compound; space group; case; theory; result; measured
cubic BaCu3Ti4O12; #204; -; DFT-r2SCAN; spacing between the uppermost valence band and the next one of like spin 0.00 eV; -
cubic Ti3SiN4(111) slab; #221; outermost layer Ti3Si, subsurface 4 N; DFT-r2SCAN; electron work function 4.36 eV; -
rhombohedral La4MgAgZn2; #166; -; DFT-r2SCAN; "mean atoms-in-molecules (AIM) charge on La 1.06 e; mean atoms-in-molecules (AIM) charge on Mg -0.07 e; mean atoms-in-molecules (AIM) charge on Ag -1.42 e; mean atoms-in-molecules (AIM) charge on Zn -1.36 e"; -
rosiaite-type NiSb2O6; -; -; DFT-HSE06; largest atomic spin magnetic moment 1.782 μB; NiSb2O6 (P42/mnm): ordered moment = 1.6 μB (for Ni, 1.5 K, neutron powder diffraction)
tetragonal Sc5Se4; #87; -; DFT-r2SCAN; "elastic stiffness constant C11 88.0 GPa; elastic stiffness constant C12 64.0 GPa; elastic stiffness constant C13 36.2 GPa; elastic stiffness constant C33 115 GPa; elastic stiffness constant C44 26.7 GPa; elastic stiffness constant C66 34.5 GPa"; -
BaAcAg4; P6/mmm; -; DFT-r2SCAN; "number of electrons in occupied 4d states per Ag atom 9.8; centre of gravity of the occupied Ag 4d states with respect to the Fermi energy -5.07 eV"; -
monoclinic Ba2RhRuO6; #12; -; DFT-r2SCAN; Weiss constant θ -87 K; -
tetragonal TlLa5Se8; #82; -; r2SCAN+rVV10; ΔE_f -2.16 eV atom⁻¹; -
orthorhombic CsNaNbOF5; #60; -; DFT-r2SCAN; "energy above the hull (EAH) 0.0 meV/atom; cohesive energy E_c 4.96 eV atom⁻¹; mass per unit volume 3.86 g cm⁻³"; -
Ag3Au6Ga; P21/m; -; DFT-r2SCAN; "plasma energy ħω_p 6.27 eV; v_F,rms 9.67 ×10⁵ m/s; resistivity–mean free path product (ρλ) 12.7 ×10⁻¹⁶ Ω m²; minimum plasma frequency 5.82 eV; ω_p,max 6.64 eV; resistivity scaling figure of merit ρλ for the best axis 11.4 ×10⁻¹⁶ Ω m²"; -
tetragonal Fe4AgAl5; #123; -; DFT-r2SCAN; "modulus of rigidity 80.5 GPa; tensile modulus 197 GPa; Poisson's ratio ν 0.22; mass per unit volume 5.95 g cm⁻³; bulk modulus of elasticity 117 GPa; A^U 0.85"; -
rhombohedral Bi6IrO12; #148; -; DFT-r2SCAN; atomic volume 15.2 Å³/atom; -